compound  symmetry  case  method  remark  result  measured
monoclinic Ga2O9Y4  P2_1/c  F_O center, site 4e, (x, y, z) = (0.19, 0.01, 0.61), μ limit with the lowest defect E_form  r2SCAN with HSE06 band edges  further charges may be stable  formation energy (charge +1, Fermi level at VBM) -3.13 eV  -
CoPdMnNi  R3m  1 + 1 superlattice  PBEsol+DMFT  -  largest long-lived d-shell local moment in the paramagnetic state 2.728 Bohr magnetons; largest instantaneous d-shell magnetic moment 3.154 Bohr magnetons  -
tetragonal CaGe3  I4/mmm  -  r²SCAN  -  mean atoms-in-molecules (AIM) basin volume for Ca 14.1 Å³; mean atoms-in-molecules (AIM) basin volume for Ge 23.0 Å³  -
tetragonal CaP2Ru2  I4/mmm  negative charge carriers (e⁻)  r2SCAN + spin-orbit coupling  The undoped crystal's own electrons and holes change the coefficient by 10 μV/K or more up to 10²¹ per cm³ at 300 K, up to 10²¹ at 600 K and up to 10²¹ at 900 K, and the second set's often at heavier doping and lower temperature too. Those values hang on the overlap, and on giving electrons and holes the same relaxation time. r2SCAN can close a real gap. HSE06 gives these bands no gap  Seebeck coefficient (1e+18 cm⁻³ doping, 900 K) -2 μV/K; Seebeck coefficient (1e+19 cm⁻³ doping, 900 K) -2 μV/K; Seebeck coefficient (1e+20 cm⁻³ doping, 900 K) -2 μV/K; Seebeck coefficient (1e+21 cm⁻³ doping, 900 K) -2 μV/K  -
orthorhombic Ag3BaGa2  Cmcm  -  r²SCAN  -  PDOS(EF) of barium 5d orbitals per eV per atom of Ba 0.87; PDOS(EF) of silver 4d orbitals per eV per atom of Ag 0.064; PDOS(EF) of gallium 4s orbitals per eV per atom of Ga 0.062; PDOS(EF) of gallium 4p orbitals per eV per atom of Ga 0.52  -
tetragonal GeHfSe  P4/nmm  negative charge carriers (e⁻)  HSE06 + spin-orbit coupling  -  Seebeck coefficient (1e+18 cm⁻³ doping, 900 K) 23 μV/K; Seebeck coefficient (1e+19 cm⁻³ doping, 900 K) 21 μV/K  -
Y3TaO7  C2221  -  HSE06  -  computed direct gap Eg^dir 5.45 eV; mass density 6.37 g cm⁻³; signed distance to the hull of all other phases (positive above) -11 meV per atom  -
GaAlO3  Pna21  -  HSE06  -  computed VBM–CBM gap 5.46 eV  GaAlO3 (alloy, R-3c): band gap 6.45 eV (film, XPS energy-loss onset)
triclinic F6InSnV  P1  -  r2SCAN+U+rVV10 and HSE06  signs depend on the cell's orientation  piezo constant e11 0.43 C/m2; piezo constant e12 0.38 C/m2; piezo constant e13 0.32 C/m2; piezo constant e14 -0.05 C/m2; piezo constant e15 -0.02 C/m2; piezo constant e16 -0.02 C/m2  -
rhombohedral AuNiPd2  R-3m  -  r²SCAN  -  ΔEf -0.02 eV atom⁻¹  -
tetragonal MnNiPd2  P4/mmm  -  r2SCAN + spin-orbit coupling  -  magnetic polarization J (spin only) 1.13 T  -
crystalline W3ZrC4 on top of amorphous HfO2, with 4.5 O/nm² at the interface  -  -  r2SCAN with HSE06 band edges  a learned potential made the glass; doubtful  Schottky barrier height for holes 3.89 eV  -
Ca9As3N2  P-3m1  -  r²SCAN  metallic, and in good metals electrons carry most of the heat  B/G 1.56; longitudinal speed of sound 5.45 km/s; shear wave velocity 3.20 km/s; average acoustic velocity 3.55 km/s; Debye characteristic temperature 371 K; minimum lattice thermal conductivity 0.81 W m-1 K-1  -
monoclinic F7GeY  P2_1/c  -  HSE06  -  electronic contribution to the dielectric constant 2.13; n 1.46; birefringence Δn 0.007; reflectance in the transparent region below the gap 0.035; electronic polarizability αe 7.66 Å³ per formula unit  -
cubic Fe4PdRh3  Im-3m  -  r²SCAN  -  FM stabilisation energy against the most favourable competing order 36 meV per magnetic atom  -
Sc3Zn11  Immm  -  r²SCAN  -  unscreened Drude plasma frequency ħω_p 4.15 eV; minimum principal-axis bare plasma energy ħω_p,min 3.51 eV; lowest plasmon excitation energy 13.14 eV; LSPR quality factor −ε′/ε″ (λ = 633 nm) 0.39; total solar absorptance of an opaque surface 37 %; luminous transmittance of a 10 nm thick film 30 %  -